DFT results

Q: What does AM05 give for CaCu<sub>5</sub> in P6/mmm, #191?
A: The volume is 14.5 Å³ per atom.

Task: estimate the PBE+D3(BJ) result for a sheet of InGaS2 in R3m (3 layers).
Answer: cleavage energy 0.31 J/m²

Task: estimate the r2SCAN+rVV10 result for magnesium chloride in P4<sub>2</sub>/nmc, #137.
Answer: density 2.06 g/cm³ and cohesive energy 3.59 eV/atom
Measurements on MgCl2 (R-3m) find a cohesive energy of 246.88 kcal/mol (single crystal, atomization enthalpy at 298.15 K). Measurements on MgCl2 (hexagonal, R-3m) find a density of 2320 kg/m³ (298 K).

Q: What does HSE06+D3 give for UTeO6 in P21/c?
A: The formation energy is -1.99 eV per atom.

Task: estimate the r2SCAN, from the optical spectrum result for KSr<sub>2</sub>Cu<sub>2</sub>I<sub>2</sub> in P-6m2, #187 (wavelength: 633, thickness: 10).
Answer: plasma energy of the free electrons 3.03 eV

Task: estimate the r2SCAN result for Rb4NiO3 in R3.
Answer: largest atomic moment 1.38 μB, magnetisation 0.13 T and lead of parallel spins over the best other order 1 meV per magnetic atom

Q: What does r2SCAN+U+rVV10 give for TlFeO2 in Ima2?
A: The density is 7.64 g/cm³ and the energy above competing phases is 0 meV/atom.

Q: What does PBEsol give for LiGaC in F-43m, #216 (remark: doubtful)?
A: The static dielectric constant is 14.8.

Q: What does r2SCAN give for 2H-tungsten diselenide (remark: without LO-TO splitting)?
A: The highest zone-center phonon frequency is 308 cm⁻¹.
In experiments on it, the highest zone-centre phonon is 310 cm⁻¹ (resonant Raman scattering).

Q: What does rVV10 give for ScPt in Pm-3m, #221 (on the lattice of ScCu) (remark: doubtful)?
A: The mean Fermi velocity is 6.764 10⁵ m/s.

Task: estimate the r2SCAN result for copper stannate in P-1, #2.
Answer: computed band gap 1.53 eV

Task: estimate the LDA result for zincblende aluminum phosphide.
Answer: elastic constant C44 61.36 GPa, Poisson's ratio (Hill average) 0.277, Vickers hardness (empirical estimate) 7.096 GPa, longitudinal speed of sound in a polycrystal 7.986 km/s, transverse speed of sound in a polycrystal 4.437 km/s and elastic Debye temperature 540.6 K
In the lab, it shows a microindentation hardness of 5.5 GPa and a Debye temperature of 687 K (300 K).

Q: What does PBEsol give for cubic silver oxide in Pn-3m, #224 (-1.6% biaxial strain in the (001) plane)?
A: The energy relative to the unstrained cell is 0.178 meV/atom and the mean in-plane stress, positive in tension is -0.100 GPa.

Task: estimate the PBE result for Fe<sub>2</sub>WO<sub>6</sub> in I4/mmm, #139.
Answer: computed least direct gap 1.02 eV

Task: estimate the r2SCAN+rVV10 result for ThPtBiH in F-43m, #216.
Answer: formation energy -0.67 eV per atom

Task: estimate the PBE+D3(BJ) result for an ultrathin sheet of ZrMoSe<sub>2</sub>Te<sub>2</sub> in Cm, #8 (1 layer).
Answer: cleavage energy 0.49 J/m²

Task: estimate the r2SCAN+D4 result for bismuth tellurobromide in P2<sub>1</sub>/m, #11.
Answer: density 6.40 g/cm³ and energy above competing phases 22 meV/atom
Experimentally, BiTeBr (P3m1) has a density of 6.65 g/cm³.

Task: estimate the r2SCAN result for CsCrH<sub>3</sub> in P3<sub>1</sub>21, #152.
Answer: formation energy -0.04 eV per atom

Q: What does r2SCAN give for CsSbS<sub>2</sub> in C2/c, #15?
A: The static dielectric constant is 14.3.

Task: estimate the r2SCAN result for Fe<sub>3</sub>Ni in P4/mmm, #123.
Answer: density 8.11 g/cm³, energy above competing phases 23 meV/atom, cohesive energy 4.70 eV/atom and states at Fermi level 0.56 per eV per atom

Task: estimate the LDA result for Sc<sub>4</sub>SeN<sub>3</sub> in Pm-3m, #221 (remark: doubtful: it includes the strain energy of another functional's geometry).
Answer: energy of mixing from ScSe and ScN in the Fm-3m structure 433.0 meV/atom

Q: What does r2SCAN+rVV10 give for RbAuTe in Pmma, #51?
A: The formation energy is -0.74 eV per atom.

Q: What does SevenNet-l3i5 (machine-learned potential) give for hcp magnesium (+1.5% biaxial strain in the (0001) plane, other dimensions held) (remark: without LO-TO splitting)?
A: The highest zone-center phonon frequency is 209 cm⁻¹.
When unstrained Mg (hcp, P63/mmc) is measured, the highest zone-centre phonon is 7.23 THz (290 K, Γ3+ mode, from force-constant fit to measured phonon data).

Q: What does VASP (PBEsol with hybrid band edges) give for a crystal of AlSb with zinc doping of 10^17.5 per cm³, thermally annealed at 400 °C following 400 °C growth at anion share 0.27 under hydrogen at 10^−1 bar?
A: The log10 of the holes per cm³ is 17.43, the log10 of the compensating charge per cm³ is 12.2 and the supersaturation is -0.241 eV.

Q: What does PET-OMAD-S (machine-learned potential) give for the (11-20) surface of In3NPSb in P3m1 (4.0 Å film)?
A: The surface energy is 0.29 J/m².

Q: What does r2SCAN+rVV10, from the Fermi surface give for LiSr<sub>2</sub>Sn<sub>3</sub> in P6/mmm, #191?
A: The mean plasma frequency is 2.59 eV.

Task: estimate the PBE+D3(BJ) result for a sheet of In2SeS in R3m (2 layers).
Answer: cleavage energy 0.31 J/m²

Task: estimate the r2SCAN result for Fe<sub>8</sub>N<sub>7</sub> in R-3m, #166.
Answer: density 5.57 g/cm³, cohesive energy 4.80 eV/atom and states at Fermi level 0.308 per eV per atom

Q: What does PET-OMAD-S (machine-learned potential) give for MgAl2O4 spinel in Fd-3m?
A: The mean lattice thermal conductivity at 300 K is 30.20 W/(m K) and the mean lattice thermal conductivity at 300 K with a single isotope of each element is 30.59 W/(m K).
Measurements on MgAl2O4 (Fd-3m) find a thermal conductivity of 0.15 W/(cm K) (spinel, single crystal, 298 K).

Task: estimate the r2SCAN result for ScW3ReB5 in Cmcm.
Answer: density 13.21 g/cm³, cohesive energy 7.16 eV/atom and states at Fermi level 0.28 per eV per atom

Q: What does r2SCAN give for MnCr2TiS6 in R3?
A: The net magnetic moment is 0.10 μB per atom.

Q: What does PW91 give for RuCuNb<sub>2</sub> in P4/mmm, #123?
A: The lowest optical phonon at the zone centre (negative if imaginary) is 112.2 cm⁻¹.